Calculations on Sn2SrSe4 (I222, No. 23) with r2SCAN+rVV10 shifted to the HSE06 gap yield an a-axis refractive index at 589 nm of 5.86, a refractive index at 589 nm for light polarized along b of 3.91 and a refractive index n_c at 589 nm of 3.68.
With DFT (r2SCAN), we obtain for Y6C2NS3 (C2/m, No. 12) a free-carrier plasma frequency of 3.36 eV, a square root of the mean-square Fermi velocity of 7.05 ×10⁵ m/s, a bulk resistivity × electron mean free path of 31.6 ×10⁻¹⁶ Ω m², a smallest principal plasma frequency of 2.96 eV, a largest principal plasma frequency of 3.68 eV and a ρ_0λ along the best axis of 27.2 ×10⁻¹⁶ Ω m².
Calculations on Te on Pd's site in BaPdTeO6 (P312) with r2SCAN with HSE06 band edges (remark: further charges may be stable) yield a ZPL for capture of a valence-band hole (initial charge state 0) of 2.16 eV, a structural relaxation energy after a defect of charge 0 captures a hole of 1.07 eV, an average phonon energy ⟨ħω⟩ for hole trapping at a defect of charge 0 of 50 meV, a classical barrier height E_b for nonradiative h⁺ capture at q = 0 of 0.28 eV, a luminescence band maximum for radiative capture of a hole by the defect with charge 0 of 1.09 eV and a spectral width of the emission at T = 300 K (h⁺ capture, initial q = 0) of 0.63 eV.
Calculations on pyrochlore yttrium dititanate (Fd-3m, No. 227) with revPBE+D3 (remark: without LO-TO splitting) yield a top zone-centre optical mode of 772 cm⁻¹.
With DFT (r2SCAN), we obtain for TaSr5N5 (Pbcm, No. 57) a conduction-band effective mass of 0.41 m0.
Calculations on Zr2ScAs (Cmcm, No. 63) with DFT (r2SCAN) yield a nearest-neighbour Zr–As distance of 2.75 Å and a nearest-neighbour Sc–As distance of 2.83 Å.
With SevenNet-l3i5 (machine-learned potential), we obtain for IrRh2Pt (I-4m2) a bulk modulus B_0 of 293 GPa.
Calculations on a (0001)-oriented surface of copper germanide (Cu3Ge) (P63/mmc, No. 194) (thickness t = 12.5 Å) with hybrid DFT (HSE06) yield a theoretical bandgap of 0.00 eV.
With r2SCAN and PBEsol+U, we obtain for HfMnCu2S4 (I-42m, No. 121) a highest LO frequency of the IR-active modes of 371 cm⁻¹.
With DFT (r2SCAN), we obtain for InRu5Zr2B2 (P4/mbm, No. 127) a modulus of rigidity (G) of 108 GPa, a modulus of elasticity of 280 GPa, a Poisson ratio of 0.30, a ρ of 9.80 g/cm³, a bulk modulus (K) of 232 GPa and a universal anisotropy index A^U of 0.16.
With DFT (r2SCAN), we obtain for MgCu2GeSe4 (101) (I-42m, No. 121) (terminated by a half layer of Mg over Se, from the bulk band edges) an E_vac − E_VBM of 5.41 eV.
With r2SCAN+rVV10, we obtain for In2PdGeTe5 (P1, No. 1) a ρ of 6.43 g/cm³, a decomposition energy ΔE_d (compound minus competing phases) of 78 meV atom⁻¹, an E_coh of 3.21 eV/atom and a total density of states (TDOS) at E_F of 0.23 per eV per atom.
Calculations on Li8TaO6 (P-1) with r2SCAN and HSE06 yield an ε_∞ of 3.29, a lattice contribution to the permittivity ε_latt of 9.12, a RI of 1.81, a n_max − n_min of 0.043, an electronic zero-frequency reflectivity R(0) of 0.084 and an α_e of 13.4 Å³ per formula unit.
Calculations on Ru2CoV (P4/mmm, No. 123) with DFT (r2SCAN) yield a free-carrier plasma frequency of 5.46 eV, a square root of the mean-square Fermi velocity of 3.94 ×10⁵ m/s, a bulk resistivity × electron mean free path of 7.13 ×10⁻¹⁶ Ω m², a smallest principal plasma frequency of 5.29 eV, a largest principal plasma frequency of 5.78 eV and a ρ_0λ along the best axis of 6.17 ×10⁻¹⁶ Ω m².
Calculations on Ni16Zr3Pr5As12 (P-62m, No. 189) with DFT (r2SCAN) yield an E_form of -0.88 eV/atom.
With DFT (r2SCAN), we obtain for sodium peroxide (Na2O2) (P-62m, No. 189) a magnetic moment per atom of 0.00 μ_B/atom.
Calculations on Au3Ba4S (Pm, No. 6) with DFT (r2SCAN) yield a 5p-projected electron count per Ba site in the occupied bands of 6.0, a band center ε_5p − E_F of occupied Ba states of -14.38 eV, a 5d-projected electron count per Au site in the occupied bands of 9.8, a band center ε_5d − E_F of occupied Au states of -4.71 eV, a 3p-projected electron count per S site in the occupied bands of 5.5 and a band center ε_3p − E_F of occupied S states of -3.38 eV.
With DFT (r2SCAN), we obtain for Zr5Bi2 (C2/c) a main component V_zz of the EFG tensor at Bi of -14.9 ×10²¹ V/m², a η_Q(Bi) of 0.55, an unsigned quadrupole coupling constant (QCC) of Bi of 152 MHz and a Bi NQR frequency ν_NQR (highest line) of 24.6 MHz.
With r2SCAN+rVV10, we obtain for C32H28N2S4 (P-1, No. 2) a nearest-neighbour C–H distance of 1.08 Å, a nearest-neighbour C–N distance of 1.33 Å, a nearest-neighbour C–C distance of 1.39 Å and a nearest-neighbour C–S distance of 1.76 Å.
Calculations on TlCuSeO5H (P21/m, No. 11) with DFT (r2SCAN) yield a cell volume per atom of 13.7 Å^3/atom. Measurements on it find a volume of 13.69 Å³/atom (diffraction).
With hybrid DFT (HSE06), we obtain for Ruddlesden-Popper Zr3Ba4S10 (I4/mmm, No. 139) (+3% [110] uniaxial strain, lateral dimensions fixed) a theoretical bandgap of 1.20 eV.
With r2SCAN+rVV10 with HSE06 band edges, we obtain for europium replacing mercury in Cd2HgMgS4 (I-42m, No. 121) (at the chemical potential limit most favorable to the defect) an energy of defect formation with the Fermi level at the gap centre of 1.05 eV.
With DFT (LDA), we obtain for Mg2PbSe2Te (P3m1, No. 156) an E_form of -0.93 eV/atom.
With DFT (r2SCAN), we obtain for ZrNi2Sr2S5 (C2/m, No. 12) a volume dependence of the magnetic moment, ∂ln m/∂ln V of 1.59 and a bulk modulus (K) of 63.0 GPa.